Calculated properties

| Crystal | Symmetry | System | Theory | Remark | Result | experiment |
|---|---|---|---|---|---|---|
| PdPtS2 | Pmmm | holes | HSE06 + spin-orbit coupling | - | thermoelectric power at 600 K and a carrier density of 1e+18 cm⁻³ 664 uV/K; thermoelectric power at 600 K and a carrier density of 1e+19 cm⁻³ 467 uV/K; thermoelectric power at 600 K and a carrier density of 1e+20 cm⁻³ 281 uV/K; thermoelectric power at 600 K and a carrier density of 1e+21 cm⁻³ 131 uV/K | - |
| tetragonal GaRuCa2N | P4/mmm, no. 123 | - | r2SCAN | - | Drude plasma energy ħΩ_p 4.65 eV; RMS Fermi velocity 7.69 ×10⁵ m/s; ρ·λ 17.7 ×10⁻¹⁶ Ω m²; minimum plasma frequency 4.22 eV; maximum plasma frequency 4.85 eV; ρλ product along the best axis 16.4 ×10⁻¹⁶ Ω m² | - |
| perovskite VGdO3 | - | - | r2SCAN+U | - | total magnetic moment per atom 1.0 μB per atom | - |
| KScSe2 | R-3m | (11-20) surface, 5.9 Å film | r2SCAN | - | E_vac − E_VBM 4.5 eV | - |
| trigonal Li3CmBi2 | P-3m1, no. 164 | - | r2SCAN | - | total magnetization 7 μB per formula unit; magnetization 0.58 T; spin polarization at the Fermi level 100 % | - |
| orthorhombic InScGe | Cmcm, no. 63 | - | r2SCAN | - | modulus of rigidity (G) 34.5 GPa; tensile modulus 90.0 GPa; Poisson's coefficient ν 0.30; mass per unit volume 6.18 g/cm3; bulk modulus under hydrostatic loading 73.1 GPa; A^U 0.81 | - |
| orthorhombic TiPd2PbO5 | Cmmm, no. 65 | - | r2SCAN | - | mass per unit volume 7.73 g/cm3; E_coh per atom 4.92 eV/atom | - |
| KTl2Sc3F12 | R-3m | - | r2SCAN | - | electron density-of-states effective mass 17 m_0; effective density of states for electrons at T = 300 K 1.7e+21 per cm³; energy difference between the first and second conduction bands 0.00 eV; effective mass (holes) 2.6 m_0; valence-band density-of-states effective mass 3.5 m_0; effective density of states in the valence band at 300 K 1.6e+20 per cm³ | - |
| Sr2BN2F | Pnma | B on N's site, site 4c at 0.32 0.25 0.73 | r2SCAN with HSE06 band edges | - | ε(2+/+) − E_v 0.57 eV; E_c − ε(2+/+) 3.17 eV; ε(+/0) − E_v 0.64 eV; donor ionization energy (+/0) 3.10 eV; ε(-/2-) − E_v 3.14 eV; E_c − ε(-/2-) 0.60 eV | - |
| rhombohedral FeMg2AsO6 | R3, no. 146 | T = 600 K | r2SCAN+U | - | 3rd-order/2nd-order force ratio in percent for thermal displacements with classical statistics 19; Γ_4ph as a percentage of Γ_total for heat-carrying phonons 7; tunnelling contribution as a percentage of thermal conductivity 12 | - |
| tetragonal Sn3Mg4Sr | P4/mmm, no. 123 | - | r2SCAN | - | electric field gradient (EFG) V_zz at strontium nuclei 1.75 ×10²¹ V/m²; strontium electric field gradient (EFG) asymmetry parameter 0.00; magnitude of the Sr quadrupole coupling constant 12.9 MHz; position of the highest-frequency peak in the strontium NQR spectrum 2.15 MHz; electric field gradient (EFG) V_zz at magnesium nuclei 0.18 ×10²¹ V/m²; magnesium electric field gradient (EFG) asymmetry parameter 0.04 | - |
| rhombohedral CoCdLa2O6 | R-3, no. 148 | - | r2SCAN+U shifted to the HSE06 gap | - | long-wavelength limit of the optical refractive index n_∞ 2.46; high-frequency dielectric constant 6.05; refractive index at 589 nm 2.70; optical birefringence (λ → ∞) 0.051; birefringence at a wavelength of 589 nm 0.052; ν_d 5.8 | - |
| tetragonal cadmium gallium telluride | P-42m, no. 111 | - | r2SCAN | - | mean atomic volume 33 Å³/atom | CdGa2Te4 (I-4): volume = 31.32 Å³/atom (diffraction) |
| rhombohedral Bi2AsSe | R-3m, no. 166 | - | r2SCAN+rVV10 | - | mean atomic volume 27 Å³/atom | - |
| cubic FeTa | Pm-3m, no. 221 | - | HSE06 | - | density of electronic states g(E) within roughly 0.2 eV on either side of the Fermi level 0.451 states/eV per atom; spin polarisation near the Fermi level 44.00 %; maximum spin magnetic moment on a single atom 2.035 μ_B | - |
| monoclinic Na2MnSiO7C | P21/m, no. 11 | - | r2SCAN+U | - | energy above the ground-state hull 32 meV atom⁻¹; mass per unit volume 2.91 g/cm3 | - |
| CuZrTiSe4 | Imma | Cu migration by the interstitial mechanism, path: the easiest | r2SCAN on a learned potential's paths | - | activation barrier for hopping 0.20 eV | - |
| TeSe2 | R-3m | holes | r2SCAN + spin-orbit coupling | The undoped crystal's own electrons and holes change the coefficient by 10 μV/K or more up to 10¹⁹ per cm³ at 300 K, up to 10²⁰ at 600 K and up to 10²⁰ at 900 K, and the second set's often at heavier doping and lower temperature too. Those values, of which some even have their sign reversed, hang on the gap, and on giving electrons and holes the same relaxation time. r2SCAN usually makes a gap too narrow. HSE06 gives these bands a gap of 0.21 eV | maximum power factor divided by relaxation time at 300 K 33 ×10¹⁰ W/(m K² s); maximum power factor divided by relaxation time at 600 K 65 ×10¹⁰ W/(m K² s); maximum power factor divided by relaxation time at 900 K 98 ×10¹⁰ W/(m K² s) | - |
| orthorhombic CuNa2P | Cmcm, no. 63 | negative charge carriers (e⁻) | r2SCAN + spin-orbit coupling | The undoped crystal's own electrons and holes change the coefficient by 10 μV/K or more up to 10¹⁸ per cm³ at 900 K, and the second set's often at heavier doping and lower temperature too. Those values hang on the gap, and on giving electrons and holes the same relaxation time. r2SCAN usually makes a gap too narrow. HSE06 gives these bands a gap of 1.31 eV | thermoelectric power at 900 K and a carrier density of 1e+18 cm⁻³ -458 uV/K; thermoelectric power at 900 K and a carrier density of 1e+19 cm⁻³ -388 uV/K; thermoelectric power at 900 K and a carrier density of 1e+20 cm⁻³ -214 uV/K; thermoelectric power at 900 K and a carrier density of 1e+21 cm⁻³ -90 uV/K | - |
| tetragonal Ti2FeCoLa4Ge2N6 | P-4m2, no. 115 | double counting: fixed, bands: pbesol, kelvin: 600 | PBEsol+DMFT at 600 K with a fixed double counting, paramagnetic | - | E_g (DMFT, paramagnetic) 0.0 eV; DMFT mass renormalization 1.50; γ per formula unit (DMFT) 12.9 mJ/(mol K²); largest long-lived local moment of the paramagnet along a single axis from dynamical mean-field theory 0.62 μ_B; maximum instantaneous local moment along a single axis (DMFT) 1.85 μ_B | - |
| trigonal GaSiO3 | P-31m, no. 162 | - | r2SCAN | - | modulus of rigidity (G) 79.6 GPa; tensile modulus 205 GPa; Poisson's coefficient ν 0.28; mass per unit volume 4.24 g/cm3; bulk modulus under hydrostatic loading 152 GPa; A^U 2.0 | - |
| MgCu3Au4 | Pmma | - | r2SCAN | - | unscreened free-carrier plasma energy ħω_p 7.00 eV; lowest bare plasma energy over all polarisations 6.84 eV; −Re(ε)/Im(ε) at a wavelength of 633 nm 1.6; percentage of solar radiation absorbed by an opaque slab 21 %; visible light transmission (VLT) through a 10 nm film 40 %; bandwidth of hyperbolic dispersion 0.00 eV | - |
| tetragonal Cu4Pt5Co | P4/mmm, no. 123 | - | HSE06 | - | total magnetic moment per atom 0.3 μB per atom | - |
| Fe2Ni3Pt | P4/mmm | - | LDA | - | density of electronic states g(E) within roughly 0.2 eV on either side of the Fermi level 1.101 states/eV per atom; spin polarisation near the Fermi level -48.23 %; maximum spin magnetic moment on a single atom 2.579 μ_B | - |
| Pd3Cu2Au4Sn | Cmmm | - | r2SCAN+rVV10 | - | total magnetic moment per atom 0.0 μB per atom | - |
| orthorhombic FeMnAs | Cmc21, no. 36 | (0 1 1) surface plane | r2SCAN | - | γ_surf 0.9 J m⁻² | - |
| orthorhombic Pt2ZrMg3 | Pmc21, no. 26 | - | HSE06 | - | density of electronic states g(E) within roughly 0.4 eV on either side of the Fermi level 0.413 states/eV per atom | - |
| BeSe | P-3m1 | - | rev-vdW-DF2 | doubtful: two programs disagree under rev-vdW-DF2 | mean phonon thermal conductivity κ_ph at a temperature of 300 K 35.11 W m⁻¹ K⁻¹; phonon thermal conductivity perpendicular to the c-axis at 300 K 51.41 W m⁻¹ K⁻¹; average κ_L at 300 K (isotopically pure) 40.38 W m⁻¹ K⁻¹ | - |
| monoclinic CaSr2Ba3Te6 | C2/m, no. 12 | - | r2SCAN+rVV10 | - | bulk elastic modulus 35 GPa | - |
| Na3Sr3Sb2Bi | - | thin (10-10)-oriented layer, ca. 14 Å thick, in the ordered crystal's own setting, outermost Sr sites occupied by Eu | PBEsol | - | electron affinity χ 2.5 eV | - |
| tetragonal AcNaS2 | I41/amd, no. 141 | T = 300 K | r2SCAN+rVV10 | - | lattice thermal conductivity κ_L in the a direction 2.4 W m⁻¹ K⁻¹; lattice contribution to the b-axis thermal conductivity 2.4 W m⁻¹ K⁻¹; lattice thermal conductivity along the c axis 1.5 W m⁻¹ K⁻¹ | - |
| β-MoTe2 (001)/trigonal MgCl2 (0001) contact | - | - | r2SCAN+rVV10 with HSE06 band edges | this method failed a lab check: a barrier's change between two metals on one substrate | n-type Schottky barrier 2.73 eV; p-type Schottky barrier 4.27 eV | - |